First-principles data

Formula & Symmetry & System & Method & Result & measured \\
\hline
monostrontium ruthenate (SrRuO$_{3}$) & P6$_{3}$/mmc & double counting: following, bands: pbesol, kelvin: 600 & PBEsol+DMFT at 600 K, paramagnetic & E$_{g}$ (DMFT, paramagnetic) 0.0 eV; m*/m$_{band}$ (DMFT) 1.84; γ per formula unit (DMFT) 21.0 mJ/(mol K²); maximum persistent local magnetic moment along one axis in the paramagnetic state (DMFT) 0.70 μB; largest single-axis instantaneous local moment from dynamical mean-field theory 1.65 μB & SrRuO3 (Pnma): band gap 0 eV (a metal, no gap), Sommerfeld coefficient 30 mJ/(mol K²) (from 1 to 7 K, by relaxation calorimetry, on a polycrystal) \\
chromium aluminium carbide MAX phase & P6$_{3}$/mmc & u: 3.0, double counting: fixed, bands: pbesol, kelvin: 600 & PBEsol+DMFT at 600 K with U = 3 eV and a fixed double counting, paramagnetic & E$_{g}$ (DMFT, paramagnetic) 0.0 eV; m*/m$_{band}$ (DMFT) 1.28; γ per formula unit (DMFT) 9.3 mJ/(mol K²); maximum persistent local magnetic moment along one axis in the paramagnetic state (DMFT) 0.34 μB; largest single-axis instantaneous local moment from dynamical mean-field theory 1.921 μB & Cr2AlC (MAX phase, P63/mmc): band gap 0 eV (a metal, no gap), Sommerfeld coefficient 16.2 mJ/(mol K²) (low-temperature heat capacity) \\
millerite (nickel sulphide) & R3m & - & r²SCAN+DMFT at 600 K with a fixed double counting, paramagnetic & E$_{g}$ (DMFT, paramagnetic) 0.0 eV; m*/m$_{band}$ (DMFT) 1.30; γ per formula unit (DMFT) 2.9 mJ/(mol K²); instantaneous local moment (DFT+DMFT) 1.058 μB; long-time local moment from DMFT 0.09 μB & NiS (hexagonal NiAs-type, low-temperature phase, P63/mmc): band gap 0.15 eV (single crystal, optical reflectivity); NiS (nickel arsenide structure, P63/mmc): Sommerfeld coefficient 7.12 mJ/(mol K²) (metallic phase stabilised by non-stoichiometry) \\
B20 MnSi & P213 & - & PBEsol+DMFT at 600 K with a fixed double counting, paramagnetic & E$_{g}$ (DMFT, paramagnetic) 0.0 eV; m*/m$_{band}$ (DMFT) 2.05; γ per formula unit (DMFT) 13.3 mJ/(mol K²); largest single-axis instantaneous local moment from dynamical mean-field theory 2.05 μB; maximum persistent local magnetic moment along one axis in the paramagnetic state (DMFT) 0.81 μB & band gap 0 eV (a metal, no gap), Sommerfeld coefficient 38 mJ/(mol K²) (early sample of moderate quality, heat capacity) \\
Mo2C & P-31m & - & r²SCAN+DMFT at 600 K with a fixed double counting, paramagnetic & E$_{g}$ (DMFT, paramagnetic) 0.0 eV; m*/m$_{band}$ (DMFT) 1.11; γ per formula unit (DMFT) 5.2 mJ/(mol K²); largest single-axis instantaneous local moment from dynamical mean-field theory 1.74 μB; maximum persistent local magnetic moment along one axis in the paramagnetic state (DMFT) 0.07 μB & Mo2C (alpha-Mo2C, orthorhombic, Pbcn): Sommerfeld coefficient 6.81 mJ/(mol K²) (polycrystal, nominal composition Mo0.65C0.35, calorimetry); MoC0.5 (alloy, β, hexagonal, P63/mmc): band gap 0 eV (a metal, no gap) \\
chromium germanium carbide MAX phase & - & double counting: fixed, bands: pbesol, kelvin: 600 & PBEsol+DMFT at 600 K with a fixed double counting, paramagnetic & E$_{g}$ (DMFT, paramagnetic) 0.0 eV; m*/m$_{band}$ (DMFT) 1.80; γ per formula unit (DMFT) 17.5 mJ/(mol K²); maximum persistent local magnetic moment along one axis in the paramagnetic state (DMFT) 0.80 μB; largest single-axis instantaneous local moment from dynamical mean-field theory 2.11 μB & Cr2GeC (Cr2AlC type, P63/mmc): band gap 0 eV (a metal, no gap), Sommerfeld coefficient 26.12 mJ/(mol K²) (specific heat) \\
Ti3SiC2 & P63/mmc & - & PBEsol+DMFT at 600 K with a fixed double counting, paramagnetic & E$_{g}$ (DMFT, paramagnetic) 0.0 eV; m*/m$_{band}$ (DMFT) 1.11; γ per formula unit (DMFT) 6.7 mJ/(mol K²); largest single-axis instantaneous local moment from dynamical mean-field theory 1.55 μB; maximum persistent local magnetic moment along one axis in the paramagnetic state (DMFT) 0.09 μB & band gap 0 eV (a metal, no gap), Sommerfeld coefficient 6.42 mJ/(mol K²) (MAX phase, low-temperature heat capacity) \\
C54 titanium disilicide & Fddd & - & r²SCAN+DMFT at 600 K with a fixed double counting, paramagnetic & E$_{g}$ (DMFT, paramagnetic) 0.0 eV; m*/m$_{band}$ (DMFT) 1.10; γ per formula unit (DMFT) 2.6 mJ/(mol K²); largest single-axis instantaneous local moment from dynamical mean-field theory 1.63 μB; maximum persistent local magnetic moment along one axis in the paramagnetic state (DMFT) 0.03 μB & band gap 0 eV (a metal, no gap), Sommerfeld coefficient 3.36 mJ/(mol K²) (from 1.6 to 22 K, from the heat capacity, on a single crystal) \\
Ti$_{3}$GeC$_{2}$ MAX phase & - & - & PBEsol+DMFT at 600 K with a fixed double counting, paramagnetic & E$_{g}$ (DMFT, paramagnetic) 0.0 eV; m*/m$_{band}$ (DMFT) 1.11; γ per formula unit (DMFT) 5.6 mJ/(mol K²); largest single-axis instantaneous local moment from dynamical mean-field theory 1.55 μB; maximum persistent local magnetic moment along one axis in the paramagnetic state (DMFT) 0.05 μB & band gap 0 eV (MAX phase, a metal, no gap), Sommerfeld coefficient 6.42 mJ/(mol K²) (MAX phase, low-temperature heat capacity) \\
Ti$_{4}$MnBi$_{2}$ & I4/mcm & u: 7.0, double counting: fixed, bands: r2scan, kelvin: 600 & r²SCAN+DMFT at 600 K with U = 7 eV and a fixed double counting, paramagnetic & E$_{g}$ (DMFT, paramagnetic) 0.0 eV; m*/m$_{band}$ (DMFT) 1.49; γ per formula unit (DMFT) 29.8 mJ/(mol K²); maximum persistent local magnetic moment along one axis in the paramagnetic state (DMFT) 0.43 μB; largest single-axis instantaneous local moment from dynamical mean-field theory 2.08 μB & Ti4MnBi2 (I4/mcm): band gap 0 eV (a metal, no gap), Sommerfeld coefficient 56.98 mJ/(mol K²) (above the magnetic order at 1.9 K, from 10 to 18 K, from the heat capacity, on a single crystal) \\
perovskite SrVO$_{3}$ & - & double counting: following, bands: pbesol, kelvin: 600 & PBEsol+DMFT at 600 K, paramagnetic & E$_{g}$ (DMFT, paramagnetic) 0.0 eV; m*/m$_{band}$ (DMFT) 1.63; γ per formula unit (DMFT) 7.6 mJ/(mol K²); maximum persistent local magnetic moment along one axis in the paramagnetic state (DMFT) 0.38 μB; largest single-axis instantaneous local moment from dynamical mean-field theory 1.57 μB & SrVO3 (Pm-3m): Sommerfeld coefficient 8.2 mJ/(mol K²) (from about 0.5 to 20 K, by heat-pulse calorimetry, on a polycrystal) \\
C40 vanadium disilicide & - & - & PBEsol+DMFT at 600 K with a fixed double counting, paramagnetic & E$_{g}$ (DMFT, paramagnetic) 0.0 eV; m*/m$_{band}$ (DMFT) 1.23; γ per formula unit (DMFT) 7.1 mJ/(mol K²); instantaneous local moment (DFT+DMFT) 1.833 μB; long-time local moment from DMFT 0.23 μB & band gap 0 eV (a metal, no gap), Sommerfeld coefficient 6.06 mJ/(mol K²) (low-temperature specific heat) \\